DFT-r2SCAN gives Cu₃Sn co-doped with Ni (6 of 30 Cu sites) and Bi (2 of 10 Sn sites) (remark: it fails the test of stability) a volume change on forming from the elements of -11.1 %, a heat of formation of -0.00129 eV/atom and an energy above competing phases of 0.086 eV/atom. DFT-r2SCAN predicts that monoclinic Na₂BeF₄ (sodium tetrafluoroberyllate) in P2₁/c, #14 has an isochoric heat capacity (50 K) of 26.6 J/(mol K), an isochoric heat capacity (100 K) of 70.7 J/(mol K), an isochoric heat capacity (200 K) of 116.9 J/(mol K), an isochoric heat capacity (298 K) of 138.6 J/(mol K), an isochoric heat capacity (600 K) of 162.4 J/(mol K) and an isochoric heat capacity (1000 K) of 170.1 J/(mol K). DFT-r2SCAN gives hexagonal iron gallium germanide Fe₃GaGe₂ in P6/mmm, #191 an isochoric heat capacity (50 K) of 28.2 J/(mol K), an isochoric heat capacity (100 K) of 79.8 J/(mol K), an isochoric heat capacity (200 K) of 124.2 J/(mol K), an isochoric heat capacity (298 K) of 137.4 J/(mol K), an isochoric heat capacity (600 K) of 146.4 J/(mol K) and an isochoric heat capacity (1000 K) of 148.2 J/(mol K). DFT-r2SCAN predicts that Zr3Fe20B6 in Fm-3m has an energy above hull of 137 meV/atom, a cohesive energy of 5.28 eV/atom, a states at Fermi level of 0.56 per eV per atom, an unenhanced Sommerfeld coefficient of 38.0 mJ/(mol K²) and a density of 7.46 g/cm³. PBEsol+DMFT predicts that ScZrRuIr in F-43m has an electronic heat capacity coefficient γ of 3.768 mJ/(mol K²). DFT-r2SCAN predicts that orthorhombic Au-Pb-Bi compound Au₂PbBi in Amm2, #38 has an energy above hull of 19 meV/atom, a cohesive energy of 3.04 eV/atom, a states at Fermi level of 0.42 per eV per atom, an unenhanced Sommerfeld coefficient of 3.96 mJ/(mol K²), a density of 13.83 g/cm³ and a formation energy with spin-orbit coupling of 0.003 eV/atom. DFT-r2SCAN gives triclinic magnesium zirconium nitride Mg₄ZrN₄ in P1̄, #2 a vibrational entropy (50 K) of 4.5 J/(mol K), a vibrational entropy (100 K) of 26.1 J/(mol K), a vibrational entropy (200 K) of 90.0 J/(mol K), a vibrational entropy (298 K) of 149.4 J/(mol K), a vibrational entropy (600 K) of 283.5 J/(mol K) and a vibrational entropy (1000 K) of 392.4 J/(mol K). DFT-r2SCAN predicts that sulvanite-type Cu3TaSe4 in P-43m has an isochoric heat capacity (50 K) of 68.0 J/(mol K), an isochoric heat capacity (100 K) of 135.2 J/(mol K), an isochoric heat capacity (200 K) of 178.4 J/(mol K), an isochoric heat capacity (298 K) of 189.6 J/(mol K), an isochoric heat capacity (600 K) of 196.8 J/(mol K) and an isochoric heat capacity (1000 K) of 198.4 J/(mol K). PBEsol+DMFT gives YCo2Ge2 in P4/nmm an electronic heat capacity coefficient γ of 12.330 mJ/(mol K²). DFT-r2SCAN predicts that monoclinic barium strontium bismuth oxide Ba₂SrBiO₆ in P2₁/c, #14 has an isochoric heat capacity (50 K) of 69 J/(mol K), an isochoric heat capacity (100 K) of 134 J/(mol K), an isochoric heat capacity (200 K) of 194 J/(mol K), an isochoric heat capacity (298 K) of 219 J/(mol K), an isochoric heat capacity (600 K) of 241 J/(mol K) and an isochoric heat capacity (1000 K) of 246 J/(mol K). PBEsol+DMFT predicts that hexagonal In-Ni compound InNi₅ in P6̄2m, #189 has an electronic heat capacity coefficient γ of 60.30 mJ/(mol K²). DFT-r2SCAN gives trigonal La-Mg-Ni-Ga compound LaMgNi₂Ga₂ in P3̄m1, #164 an energy above hull of 28 meV/atom, a cohesive energy of 3.93 eV/atom, a states at Fermi level of 0.55 per eV per atom, an unenhanced Sommerfeld coefficient of 7.80 mJ/(mol K²) and a density of 6.46 g/cm³. DFT-r2SCAN predicts that monoclinic Ti-Ni-Zn compound TiNi₆Zn₅ in P2/m, #10 has an energy above hull of 10 meV/atom, a cohesive energy of 3.63 eV/atom, a states at Fermi level of 0.37 per eV per atom, an unenhanced Sommerfeld coefficient of 10.6 mJ/(mol K²) and a density of 8.52 g/cm³. DFT-r2SCAN gives orthorhombic Fe-Rh-Zn compound FeRh₁₄Zn in Amm2, #38 an energy above hull of 58 meV/atom, a cohesive energy of 5.19 eV/atom, a states at Fermi level of 1.18 per eV per atom, an unenhanced Sommerfeld coefficient of 44.3 mJ/(mol K²) and a density of 11.88 g/cm³. PBEsol+DMFT gives monoclinic iridium platinum cobalt silicide IrPtCo₆Si₄ in Pm, #6 (-1% biaxial strain in the (001) plane) an electronic heat capacity coefficient γ of 46.90 mJ/(mol K²). DFT-r2SCAN predicts that LaCuZnP2 in P3m1 has an isochoric heat capacity (50 K) of 36.5 J/(mol K), an isochoric heat capacity (100 K) of 75.5 J/(mol K), an isochoric heat capacity (200 K) of 106.5 J/(mol K), an isochoric heat capacity (298 K) of 116.0 J/(mol K), an isochoric heat capacity (600 K) of 122.5 J/(mol K) and an isochoric heat capacity (1000 K) of 124.0 J/(mol K). DFT-r2SCAN gives rhombohedral Ti-Ru-Zn compound Ti₃Ru₄Zn in R3̄m, #166 an energy above hull of 4 meV/atom, a cohesive energy of 5.74 eV/atom, a states at Fermi level of 0.59 per eV per atom, an unenhanced Sommerfeld coefficient of 11.12 mJ/(mol K²) and a density of 9.04 g/cm³. DFT-r2SCAN predicts that cubic Yb-Cu compound Yb₆Cu₂₃ in Fm3̄m, #225 has an energy above hull of 33 meV/atom, a cohesive energy of 3.65 eV/atom, a states at Fermi level of 0.56 per eV per atom, an unenhanced Sommerfeld coefficient of 38.6 mJ/(mol K²), a density of 9.59 g/cm³ and a formation energy with spin-orbit coupling of -0.161 eV/atom. DFT-r2SCAN gives orthorhombic Sr-Sc-Ga compound SrSc₂Ga₄ in Immm, #71 an energy above hull of 86 meV/atom, a cohesive energy of 3.59 eV/atom, a states at Fermi level of 0.54 per eV per atom, an unenhanced Sommerfeld coefficient of 8.82 mJ/(mol K²) and a density of 4.93 g/cm³. PBEsol+DMFT gives orthorhombic Co-Pt-Pd-Ni compound Co₃Pt₂PdNi₂ in Pmmm, #47 an electronic heat capacity coefficient γ of 178.88 mJ/(mol K²). DFT-r2SCAN predicts that orthorhombic Zr₃AsN in Cmcm, #63 has an energy above hull of 0.0 meV/atom, a cohesive energy of 6.40 eV/atom, a states at Fermi level of 0.31 per eV per atom, an unenhanced Sommerfeld coefficient of 3.65 mJ/(mol K²) and a density of 7.21 g/cm³. r2SCAN+U gives orthorhombic magnesium iron fluoride MgFeF₄ in Cmmm, #65 an isochoric heat capacity (50 K) of 17.4 J/(mol K), an isochoric heat capacity (100 K) of 54.6 J/(mol K), an isochoric heat capacity (200 K) of 104.4 J/(mol K), an isochoric heat capacity (298 K) of 125.4 J/(mol K), an isochoric heat capacity (600 K) of 142.8 J/(mol K) and an isochoric heat capacity (1000 K) of 147.0 J/(mol K). r2SCAN+rVV10 predicts that amorphous C53Si26N14O7 at 2.955 g/cm³ (remark: a learned potential made the glass) has a vibrational entropy at 300 K of 1.015 k_B per atom and a zero-point energy of 131 meV/atom. first-order quasi-harmonic phonons in HSE06 (with r2SCAN's k-mesh correction) predicts that delafossite copper aluminum oxide (CuAlO2) in R3̄m, #166 has a mean linear thermal expansion at 300 K by HSE06 of 6.2 10⁻⁶/K, a mean linear thermal expansion from 300 to 1000 K by HSE06 of 8.2 10⁻⁶/K, a mean Grüneisen parameter at 300 K by HSE06 of 1.09, a thermal pressure coefficient at 300 K by HSE06 of 3.20 MPa/K, a Reuss bulk modulus at 300 K by HSE06 of 169.7 GPa and a heat capacity at constant pressure at 300 K by HSE06 of 71.2 J/(mol K). In experiments on it, the linear thermal expansion coefficient is 11.2 10⁻⁶/K (delafossite, along a, 298 to 1273 K) and the bulk modulus is 200 GPa (high-pressure X-ray diffraction). DFT-r2SCAN gives cubic YF₃ (yttrium fluoride) in Pm3̄m, #221 an isochoric heat capacity (50 K) of 28.0 J/(mol K), an isochoric heat capacity (100 K) of 54.0 J/(mol K), an isochoric heat capacity (200 K) of 77.6 J/(mol K), an isochoric heat capacity (298 K) of 87.6 J/(mol K), an isochoric heat capacity (600 K) of 96.4 J/(mol K) and an isochoric heat capacity (1000 K) of 98.4 J/(mol K). Experiment gives YF3 (Pnma) a heat capacity of 95.2 J/(mol K). DFT-r2SCAN predicts that tetragonal Rh-Ir-Ga compound RhIrGa₂ in P4/mmm, #123 has an energy above hull of 1 meV/atom, a cohesive energy of 5.14 eV/atom, a states at Fermi level of 0.34 per eV per atom, an unenhanced Sommerfeld coefficient of 3.20 mJ/(mol K²), a density of 13.18 g/cm³ and a formation energy with spin-orbit coupling of -0.569 eV/atom. DFT-r2SCAN predicts that orthorhombic titanium nitride Ti₄N₃ in Cmmm, #65 has an isochoric heat capacity (50 K) of 7.0 J/(mol K), an isochoric heat capacity (100 K) of 39.2 J/(mol K), an isochoric heat capacity (200 K) of 97.3 J/(mol K), an isochoric heat capacity (298 K) of 128.8 J/(mol K), an isochoric heat capacity (600 K) of 161.0 J/(mol K) and an isochoric heat capacity (1000 K) of 169.4 J/(mol K). DFT-r2SCAN gives Ti10MnSb5 in I422 an energy above hull of 0.0 meV/atom, a cohesive energy of 4.46 eV/atom, a states at Fermi level of 0.73 per eV per atom, an unenhanced Sommerfeld coefficient of 27.4 mJ/(mol K²), a density of 6.55 g/cm³ and a formation energy with spin-orbit coupling of -0.530 eV/atom. PBEsol+DMFT predicts that orthorhombic barium iron platinum phosphide BaFePtP₂ in F222, #22 (-4.5% uniaxial strain along [110]) has an electronic heat capacity coefficient γ of 11.705 mJ/(mol K²). PBEsol+DMFT predicts that cubic Ta-Nb-Ru compound Ta₂NbRu in Fm3̄m, #225 has an electronic heat capacity coefficient γ of 6.560 mJ/(mol K²). DFT-r2SCAN predicts that rhombohedral Ni-Cu-Au compound Ni₂Cu₆Au in R3̄m, #166 has an energy above hull of 120 meV/atom, a cohesive energy of 3.91 eV/atom, a states at Fermi level of 0.41 per eV per atom, an unenhanced Sommerfeld coefficient of 8.73 mJ/(mol K²), a density of 10.66 g/cm³ and a formation energy with spin-orbit coupling of 0.095 eV/atom. r2SCAN, harmonic gives orthorhombic K₂O (potassium oxide) in Pnma, #62 a ratio of the lowest phonon gap's upper edge to its lower (1 if there is no gap) by r2SCAN of 1, a zero-point energy by r2SCAN of 30.6 meV per atom and a vibrational entropy at 298 K by r2SCAN of 103.8 J/(mol K). Experiment gives K2O (Fm-3m) a standard entropy of 94 J/(mol K) (298 K).